Computed values

Ti5In2Sn (No. 139) was studied in MS2, where its computed band gap equals 0.00 eV.
Si5Ge2Sn3 (No. 44) was studied in HSE06, where its computed band gap equals 0.51 eV.
CsAsOF4 (No. 14) was studied in HSE06, where its computed band gap equals 6.42 eV.
Within HSE06, CaLaAlO4 (No. 107) is found to have a computed band gap of 4.48 eV.
Within r2SCAN, RhPaTiO6 (No. 102) is found to have a computed band gap of 1.11 eV.
Within HSE06, ZrPdSb (Pnma) is found to have a computed band gap of 0.00 eV.
SnGeIn4Se8 (R3m) was studied in r2SCAN-L, where its computed band gap equals 0.00 eV.
MgInAlO4 (P4122) was studied in HSE06, where its computed band gap equals 4.16 eV.
Within r2SCAN, FePt5 (No. 65) (spins alternating (001) planes) is found to have a computed band gap of 0.00 eV.
NaBa2AmO6 (Fm-3m) was studied in HSE06, where its computed band gap equals 3.78 eV.
Within r2SCAN+rVV10, H5As3O10 (triarsenic acid) (No. 2) is found to have a computed band gap of 4.18 eV.
Within HSE06, BaMgO4 (No. 5) is found to have a computed band gap of 4.12 eV.
Within r2SCAN+rVV10, Sr5MoN5 (C2/m) is found to have a computed band gap of 0.39 eV.
wolframite indium orthotantalate was studied in HISS, where its computed band gap equals 6.21 eV.
Within r2SCAN, marcasite-type ruthenium diantimonide (No. 58) is found to have a computed band gap of 0.15 eV. When RuSb2 (Pnnm) is measured, the band gap is 0.29 eV (marcasite, single crystal, electrical resistivity).
BaTiF6 (barium fluorotitanate) (No. 166) (+1.2% uniaxial strain along [11-20]) was studied in GW (G₀W₀@r2SCAN), where its computed band gap equals 8.53 eV.